Computed values

- NaRhBi (P4/nmm): r2SCAN formation energy relative to the convex hull 25 meV atom⁻¹, atomisation energy per atom 3.22 eV/atom, total density of states (TDOS) at EF 0.75 per eV per atom, bare electronic specific heat coefficient γ 5.28 mJ/(mol K²), density 8.01 g/cm3, ΔEf with SOC -0.255 eV/atom
- CsRbGa2TaO5(AsO4) (P21): r2SCAN, harmonic, at constant volume harmonic heat capacity CV at 298 K (r2SCAN) 288 J/(mol K)
- TiNbPtAl (Pmmm): r2SCAN formation energy relative to the convex hull 95 meV atom⁻¹, atomisation energy per atom 5.78 eV/atom, total density of states (TDOS) at EF 0.64 per eV per atom, bare electronic specific heat coefficient γ 6.00 mJ/(mol K²), density 9.49 g/cm3, ΔEf with SOC -0.686 eV/atom
- Al14 Mg3 O24 (Cm): r2SCAN heat capacity Cv at 50 K 20 J/(mol K), heat capacity Cv at 100 K 135 J/(mol K), heat capacity Cv at 200 K 447 J/(mol K), heat capacity Cv at 298 K 660 J/(mol K), heat capacity Cv at 600 K 902 J/(mol K), heat capacity Cv at 1000 K 976 J/(mol K)
- Cr1 Cu4 Te4 (I4̄2m): r2SCAN formation energy relative to the convex hull 85 meV atom⁻¹, atomisation energy per atom 3.25 eV/atom, total density of states (TDOS) at EF 0.42 per eV per atom, bare electronic specific heat coefficient γ 9.00 mJ/(mol K²), density 6.44 g/cm3, ΔEf with SOC -0.114 eV/atom
- TiNb2Mn (I4/mmm): r2SCAN formation energy relative to the convex hull 87 meV atom⁻¹, atomisation energy per atom 5.17 eV/atom, total density of states (TDOS) at EF 0.77 per eV per atom, bare electronic specific heat coefficient γ 7.28 mJ/(mol K²), density 7.61 g/cm3
- P2 S6 Sb1 Tl1 (P2₁): r2SCAN+rVV10 phonon entropy at 50 K 56 J/(mol K), phonon entropy at 100 K 129 J/(mol K), phonon entropy at 200 K 242 J/(mol K), phonon entropy at 298 K 324 J/(mol K), phonon entropy at 600 K 485 J/(mol K), phonon entropy at 1000 K 609 J/(mol K)
- Au1 Pd4 Pt3 (C2/m): r2SCAN formation energy relative to the convex hull 32 meV atom⁻¹, atomisation energy per atom 4.63 eV/atom, total density of states (TDOS) at EF 1.39 per eV per atom, bare electronic specific heat coefficient γ 26.16 mJ/(mol K²), density 16.32 g/cm3, ΔEf with SOC -0.038 eV/atom
- Co1 Si1 Ti1 (P6̄2m): PBEsol+DMFT γ 7.488 mJ/(mol K²)
- B4 Ta1 Y1 (P6/mmm): r2SCAN formation energy relative to the convex hull 0.0 meV atom⁻¹, atomisation energy per atom 6.93 eV/atom, total density of states (TDOS) at EF 0.15 per eV per atom, bare electronic specific heat coefficient γ 2.10 mJ/(mol K²), density 8.39 g/cm3, ΔEf with SOC -0.786 eV/atom
- amorphous Si63Al37 oxynitride with 19% N: r2SCAN+rVV10 (remark: a learned potential made the glass) S_vib(300 K) 1.58 k_B per atom, E_ZPE 101 meV atom⁻¹
- Cu4 O8 Pd1 (F4̄3m): PBEsol+DMFT γ 66.43 mJ/(mol K²)
- Cu1 Ga1 Sr1 (P2₁3): r2SCAN formation energy relative to the convex hull 18 meV atom⁻¹, atomisation energy per atom 3.18 eV/atom, total density of states (TDOS) at EF 0.24 per eV per atom, bare electronic specific heat coefficient γ 1.74 mJ/(mol K²), density 5.19 g/cm3
- Co1 Rh2 Sr2 (Immm): r2SCAN formation energy relative to the convex hull 52 meV atom⁻¹, atomisation energy per atom 3.98 eV/atom, total density of states (TDOS) at EF 0.57 per eV per atom, bare electronic specific heat coefficient γ 6.75 mJ/(mol K²), density 6.64 g/cm3
- Fe1 Ge1 P6 (C2/m): r2SCAN formation energy relative to the convex hull 100 meV atom⁻¹, atomisation energy per atom 3.73 eV/atom, total density of states (TDOS) at EF 0.09 per eV per atom, bare electronic specific heat coefficient γ 1.68 mJ/(mol K²), density 4.07 g/cm3
- Cr3 Mn1 Ta2 (R3̄m): r2SCAN formation energy relative to the convex hull 90 meV atom⁻¹, atomisation energy per atom 4.89 eV/atom, total density of states (TDOS) at EF 0.81 per eV per atom, bare electronic specific heat coefficient γ 11.46 mJ/(mol K²), density 11.6 g/cm3, ΔEf with SOC 0.040 eV/atom
- perovskite LaTmO₃: r2SCAN phonon entropy at 50 K 11.5 J/(mol K), phonon entropy at 100 K 38.0 J/(mol K), phonon entropy at 200 K 88.0 J/(mol K), phonon entropy at 298 K 126.5 J/(mol K), phonon entropy at 600 K 205.5 J/(mol K), phonon entropy at 1000 K 267.5 J/(mol K)
- Cr1 W1, thin (001)-oriented layer, roughly 12 angstroms thick: PBEsol+DMFT γ 4.624 mJ/(mol K²)
- Ag1 Sn1 Ti1 (F4̄3m): PBEsol+DMFT (remark: not the ground state) γ 13.206 mJ/(mol K²)
- Ag1 C1 Ca2 Rh1 (P4/mmm): r2SCAN formation energy relative to the convex hull 87 meV atom⁻¹, atomisation energy per atom 4.28 eV/atom, total density of states (TDOS) at EF 0.33 per eV per atom, bare electronic specific heat coefficient γ 3.95 mJ/(mol K²), density 4.99 g/cm3
- B2 O6 Sr1 Y1 (R3̄): r2SCAN formation energy relative to the convex hull 117 meV atom⁻¹, atomisation energy per atom 6.47 eV/atom, total density of states (TDOS) at EF 0.56 per eV per atom, bare electronic specific heat coefficient γ 13.1 mJ/(mol K²), density 3.67 g/cm3
- Bi2 Nb3 S6 (P6₃/mcm): r2SCAN heat capacity Cv at 50 K 64 J/(mol K), heat capacity Cv at 100 K 131 J/(mol K), heat capacity Cv at 200 K 213 J/(mol K), heat capacity Cv at 298 K 243 J/(mol K), heat capacity Cv at 600 K 266 J/(mol K), heat capacity Cv at 1000 K 272 J/(mol K)
- L12 ErPt₃: r2SCAN (remark: 4f levels left out) formation energy relative to the convex hull 0.0 meV atom⁻¹, total density of states (TDOS) at EF 0.72 per eV per atom, bare electronic specific heat coefficient γ 6.80 mJ/(mol K²), density 18.58 g/cm3, ΔEf with SOC -1.117 eV/atom; vs experiment: formation enthalpy -374.4 kJ/mol (powder, direct synthesis calorimetry)
- ordered W₀.₅Mo₀.₅Al (Pm), constrained to the WMoNi₂ lattice: PBEsol+DMFT γ 2.208 mJ/(mol K²)